DFT results

SrBiO3 in P21/c by HSE06 -> calculated least direct gap 2.26 eV, density 7.45 g/cm³, energy above competing phases 11 meV/atom
vacancy-ordered double perovskite Cs2HfBr6 in Fm-3m by HSE06 -> calculated smallest direct gap 4.368 eV
Na2CeP2 in P-3m1 by HSE06 -> calculated least direct gap 1.77 eV, calculated band gap with spin-orbit coupling 1.33 eV
Ti2Cr3Mn in R-3m by r²SCAN + spin-orbit coupling -> orbital moments (spins along c, Ti) -0.003 μB, orbital moments (spins along a, Ti) -0.001 μB
In2Ga4Te5Se, two-dimensional crystal by HSE06 -> lattice constant a 4.122 Å, lattice constant b 24.28 Å, height between the outermost atoms 5.400 Å
BaSrCa2Sb2O in I4mm by r²SCAN+rVV10 -> elastic constant (C11) 93.5 GPa, elastic constant (C12) 33.6 GPa, elastic constant (C13) 23.6 GPa, elastic constant (C33) 73.4 GPa, elastic constant (C44) 24.6 GPa, elastic constant (C66) 53.6 GPa
SnCd4SeTe4 in I4/mmm by PET-MAD-S 1.6 (machine-learned potential) -> elastic constant C44 21.19 GPa, Poisson's ratio (Hill average) 0.289, longitudinal speed of sound in a polycrystal 3.468 km/s, transverse speed of sound in a polycrystal 1.888 km/s, elastic Debye temperature 206.7 K
Y2ScTe3 in Immm by r²SCAN+rVV10 -> formation energy -1.45 eV per atom
Al2SiO5 in C2/c by r2SCAN -> volume 9.1 Å³ per atom [expt.: Al2SiO5 (P-1): volume 9.13 Å³/atom (diffraction)]
Ta6NbPd in Cmmm by r2SCAN -> shear modulus 54.6 GPa, Young's modulus 150 GPa, Poisson ratio 0.38, density 15.3 g/cm³, hydrostatic bulk modulus 201 GPa, universal anisotropy index 0.04
Au3GaSn2 in I4/mmm by r2SCAN -> volume 21.9 Å³ per atom
C6H10Cl4N4Pt in P-1, under 0.5 GPa by HISS (remark: doubtful) -> hole mass (harmonic mean over directions) 4.236 m_e